Calculated properties

compound & symmetry & functional & result & experimental value \\
\hline
PbGa2O4 & Ama2 & DFT-PBE & volume 15.9 Å³ per atom & volume = 15.07 Å³/atom (diffraction) \\
TlLu6Sc5O18 & P21/c & hybrid DFT (HSE06) & calculated band gap 4.96 eV & - \\
La2YTh & P4/mmm & PBEsol with the coupling to phonons & Sommerfeld coefficient γ 31.87 mJ/(mol K²) & - \\
B2CS & Pna21 & DFT (r2SCAN) & volume 8.8 Å³ per atom & - \\
SrGa3Ge & I4mm & DFT-PBEsol & magnetic moment 0.00 μB per atom & - \\
K2Li4Te3 & Pnma & DFT (r2SCAN) & bulk modulus 21 GPa & - \\
As2O & Pmn21 & DFT (r2SCAN) & electronic permittivity 11.65 & - \\
YScSi2O7 & C2 & DFT-PBEsol & static dielectric constant 10.1 & - \\